Simulation summary

Compound; Symmetry; System; measured; Method; Remark; Result
In₂SrGe₂; P-3m1; -; -; DFT-r2SCAN; -; "electrons per atom (filled shells, In 5s) 1.0; band centre from the Fermi level (filled shells, In 5s) -6.23 eV; electrons per atom (filled shells, In 5p) 1.8; band centre from the Fermi level (filled shells, In 5p) -4.22 eV; electrons per atom (filled shells, Ge 4s) 1.4; band centre from the Fermi level (filled shells, Ge 4s) -8.41 eV"
PdMnTe₂; R3m; freestanding sheet, 2-layer; -; r2SCAN+rVV10; -; cleavage energy 0.42 J/m²
ScNaSe₂; P3m1; -; -; TASK; -; computed smallest direct gap 2.935 eV
CaO; P6₃mc; -; CaO (Fm-3m): smallest direct gap 7.08 eV (assigned to Γ though others put the least direct gap at X, at an unstated temperature); CAM-B3LYP; -; computed smallest direct gap 8.303 eV
In₂Li₃; R-3m; (10-11) facet, Li-terminated, with In, Li and In beneath; -; DFT-r2SCAN; -; tensile surface stress averaged over directions 1.1 N/m
Au₄MnHf; P4/mmm; -; -; DFT-r2SCAN; -; "states at the Fermi level per eV per atom of its element (Hf 5d) 0.80; states at the Fermi level per eV per atom of its element (Mn 3d) 0.16; states at the Fermi level per eV per atom of its element (Au 5d) 0.057"
C₁₆H₁₂FeN₆S₄; P2₁/c; -; -; r2SCAN+rVV10; -; states at the Fermi level 0.13 per eV per atom
Al₄Ga₂ScP₇; Imm2; -; -; evGW@r2SCAN; -; computed smallest direct gap 2.238 eV
GeVO2; R-3m; (01-12) surface, ending in O over GeV; -; DFT-r2SCAN; -; outer atoms move out from slab middle (O) -0.03 Å
Na3GaVO4; P3m1; -; -; DFT-r2SCAN; -; "shear modulus 26 GPa; Young's modulus 70 GPa"
C₁₂H₁₀P₂Te₂; P1; at 4 gigapascals; -; DFT (LDA); doubtful: the gap is so narrow that the bands may be inverted; electron effective mass 2.14 electron masses
HfCaF₆; Fm-3m; -; -; DFT-r2SCAN; -; electron effective mass 0.67 electron masses
IrRh₂Cr; Ama2; -; -; DFT-r2SCAN; -; "mean Bader charge (Cr) 1.06 e; mean Bader charge (Rh) -0.27 e; mean Bader charge (Ir) -0.52 e"
In₂IrBa; Cmcm; -; -; PBEsol + SOC; -; phonon-limited resistivity at 300 K 48.0 μΩ cm
CS₂; Cmce; -; -; r2SCAN+rVV10; -; "hole mass (along c) 0.83 m_e; hole mass (along a) 2.4 m_e; hole mass (along b) 5.4 m_e"
SrGe₂I₆; C2/m; -2% (001) biaxial strain; -; mBEEF; doubtful; hole mass (harmonic mean over directions) 1.068 m_e
hexagonal diamond Si; -; shear strain of +3% between the [1-100] and [0001] directions; -; SCC-DFTB (tight binding); -; lowest optical phonon at the zone centre (negative if imaginary) 125.4 cm⁻¹
CrOSe; C2/m; -; -; DFT-r2SCAN; -; "mean on site force constant (Cr) 235 N/m; mean on site force constant (O) 186 N/m; mean on site force constant (Se) 147 N/m"
AuPd₃YB; P-31m; neutral interstitial boron (Bᵢ), 36-atom supercell; -; BEEF-vdW; -; density of states within about 0.4 eV of the Fermi level 0.414 states/eV per atom
Ra₂SiO₄; P-3m1; -; -; DFT-r2SCAN; -; formation energy -3.07 eV per atom
Al₂Ba₃Si₂; Immm; -; -; DFT-r2SCAN; -; "plasma energy 2.1 eV; root mean square Fermi speed 0.37 ×10⁶ m/s; states of both spins at Fermi level 0.40 per eV per atom; electron phonon coupling lambda 0.33; transport electron phonon coupling 0.35; phonon energy below which half of the transport coupling lies 18 meV"
SnPt₆Ba₂Si; C2/m; -; -; DFT-r2SCAN; -; "elastic constant (C11) 150 GPa; elastic constant (C12) 84.6 GPa; elastic constant (C13) 82.6 GPa; elastic constant (C22) 158 GPa; elastic constant (C23) 77.5 GPa; elastic constant (C33) 160 GPa"
Ir₂LaSi; Cmcm; -; -; DFT-r2SCAN; -; "unscreened plasma energy of free electrons 2.87 eV; least unscreened plasma energy over polarisations 2.25 eV; lowest plasmon 15.52 eV; sunlight absorbed by an opaque piece 47 %; daylight through a 10 nm film 21 %; width of hyperbolic range 0.00 eV"
film of Ta₅Ge₃(110) on β-W(110); -; -; -; r2SCAN+rVV10; -; "work of separation 5.49 J/m²; shortest distance across 2.51 Å; contact potential 0.00 eV"
Cd₂PbCl₆; P-31m; -; -; r2SCAN+rVV10; -; "bulk over shear modulus 3.39; longitudinal sound speed 3.55 km/s; transverse sound speed 1.64 km/s; mean sound speed 1.84 km/s; Debye temperature 183 K; minimum lattice thermal conductivity 0.42 W/(m K)"
CdAg₂SiTe₄; I-4; carriers: holes; -; DFT-HSE06; -; "hole mass in HSE06, in the lightest direction 0.50 mₑ; hole mass in HSE06, in the heaviest direction 0.59 mₑ; assured density-of-states mass of the holes in HSE06 0.68 mₑ; complexity factor of the holes in HSE06 1.3; assured complexity factor of the holes in HSE06 1.3; least vertical distance from the holes' band to the next, near its edge, in HSE06 0.01 eV"
LaCaNS; R3m; -; -; DFT-PBEsol; -; electron effective mass 0.59 electron masses
SrBi3Fe3TiO12; R3; -; -; r2SCAN+U and HSE06; -; "largest shear thickness coupling k2 39.4 %; largest clamped film e31f 4.21 C/m²; largest harvesting figure 23.4 GPa"
MgNa₂GeO₄; Pc; hole transport; -; HSE06 + SOC; The holes are so heavy that they may hop rather than move in bands, which the calculation assumes; "Seebeck coefficient at 900 K (doping 1e+18 per cm³) 886 μV/K; Seebeck coefficient at 900 K (doping 1e+19 per cm³) 688 μV/K; Seebeck coefficient at 900 K (doping 1e+20 per cm³) 490 μV/K; Seebeck coefficient at 900 K (doping 1e+21 per cm³) 292 μV/K"
LiHI; C2/m; -; -; r2SCAN shifted to the HSE06 gap + SOC; -; "refractive index at long wavelengths 1.70; electronic permittivity 2.90; refractive index at 589 nm 1.74; birefringence at long wavelengths 0.038; birefringence at 589 nm 0.042; Abbe number 29"
Ni5As5Te3; C2/m; -; -; DFT-r2SCAN; -; volume 20.2 Å³ per atom
BaTe3; P-421m; F on Te's site, site 4e at 0.2 0.7 0.5; -; r2SCAN+rVV10 with HSE06 band edges; -; "transition level above valence band (+1/0) 0.52 eV; transition level below conduction band (+1/0) 0.98 eV; transition level above valence band (0/-1) 0.55 eV; transition level below conduction band (0/-1) 0.94 eV"